Calculated properties

Task: estimate the r²SCAN+rVV10 result for Si3N4(0001) (α-silicon nitride type) covered by Ag(001) (remark: this method failed its lab check).
Answer: ideal work of separation (W_sep) 0.89 J/m2, metal–substrate work of adhesion W_a (not exceeding 2σ_metal) 0.89 J/m2 and equilibrium contact angle 108 degrees

Task: estimate the HSE result for FeO (iron(II) oxide) (C2/m).
Answer: max abs(m) in Fe atomic spheres 3.38 μB
Measurements on FeO (Fm-3m) find an ordered moment of 4.03 μB (for Fe, for the composition Fe₀.₉₉O, at 8 K, by neutron diffraction, on a powder).

Q: What does r²SCAN give for a (015)-oriented MoV surface (Imma)?
A: The electron work function is 4.0 eV.

Q: What does HSE06+SOC give for Si0.9375Ge0.0625/Si0.78125Ge0.21875 on Si(001)?
A: The E_c(Si0.78125Ge0.21875) - E_c(Si0.9375Ge0.0625) is 0.048 eV, the E_v(Si0.9375Ge0.0625) - E_v(Si0.78125Ge0.21875) is -0.165 eV, the calculated band gap of Si0.9375Ge0.0625 is 1.073 eV and the calculated band gap of Si0.78125Ge0.21875 is 0.956 eV.

Task: estimate the r²SCAN result for Sn2Ga3NiLa3 (P-62m).
Answer: unscreened free-carrier plasma energy ħω_p 2.97 eV, minimum Drude plasma frequency over polarization directions 2.91 eV, energy of the lowest-lying plasmon 13.00 eV, percentage of solar radiation absorbed by an opaque slab 45 %, luminous transmittance T_lum for a 10 nm thin film 22 % and spectral extent of optical hyperbolicity 0.00 eV

Task: estimate the r²SCAN shifted to the HSE06 gap result for Bi2CaS2F4 (I4/mmm).
Answer: static index of refraction (electronic only) 2.77, ε_∞ 7.69, 589 nm refractive index 3.09, birefringence in the long-wavelength limit 0.544, birefringence at 589 nm 0.817 and Abbe number 6.4

Q: What does HSE give for In substituting for Sc in rock-salt scandium monosulfide (Fm-3m) (1 out of 27)?
A: The N(E) within ~0.4 eV of E_F is 0.358 states/eV per atom.

Q: What does GGA-PBEsol give for AlZnNi4Hf2 (P-3m1)?
A: The V/N is 14 Å³ per atom.

Task: estimate the r²SCAN result for IrW5Ta6 (Immm).
Answer: Drude plasma frequency 5.44 eV, v_F,rms 6.65 ×10⁵ m/s, resistivity–mean free path product (ρλ) 11.7 ×10⁻¹⁶ Ω m², lowest plasma frequency ω_p 5.15 eV, largest principal value of ω_p 5.71 eV and ρλ product along the best axis 10.9 ×10⁻¹⁶ Ω m²

Q: What does r²SCAN+rVV10 give for SrSeS2 (C2/c) (remark: elastically unstable)?
A: The C11 is 82.5 GPa, the C12 is 34.1 GPa, the C13 is 25.3 GPa, the C22 is 41.4 GPa, the C23 is 15.5 GPa and the C33 is 38.4 GPa.

Q: What does r²SCAN give for In2Mg2Ba (I4/mmm)?
A: The L* value is 80, the CIELAB a* (+ red, − green) is -1, the yellowness (b*) is 12 and the CIELAB chroma C* is 12.

Q: What does r²SCAN give for Ag3F2 (I4/mmm)?
A: The volume-normalised absorption cross-section of a small spherical particle in water over 400–700 nm is 9.2 μm²/μm³ and the volume-normalised absorption cross-section of a small spherical particle in water over 700–1350 nm is 29 μm²/μm³.

Task: estimate the HSE result for the complex formed by Ca substituting for Al and N substituting for O in α-alumina (remark: the host may rearrange around Ca_Al–N_O(+2)).
Answer: spin magnetic moment in the +2 charge state 0 μB

Task: estimate the r²SCAN result for Ti2Hf3Sc (P-62m).
Answer: DOS at E_F 0.62 per eV per atom

Task: estimate the r²SCAN+rVV10 result for Sr2AgZrSe5 (Cmc21).
Answer: V_zz at the Ag nucleus -4.10 ×10²¹ V/m², electric field gradient asymmetry η at the silver nucleus 0.09, V_zz at the Zr nucleus -4.01 ×10²¹ V/m², electric field gradient asymmetry η at the zirconium nucleus 0.21, magnitude of e²qQ/h at the Zr site 17.1 MHz and highest nuclear quadrupole resonance frequency of zirconium 5.07 MHz

Task: estimate the r²SCAN+rVV10 result for ordered Ge0.8Si0.2C (R3m).
Answer: V/N 13 Å³ per atom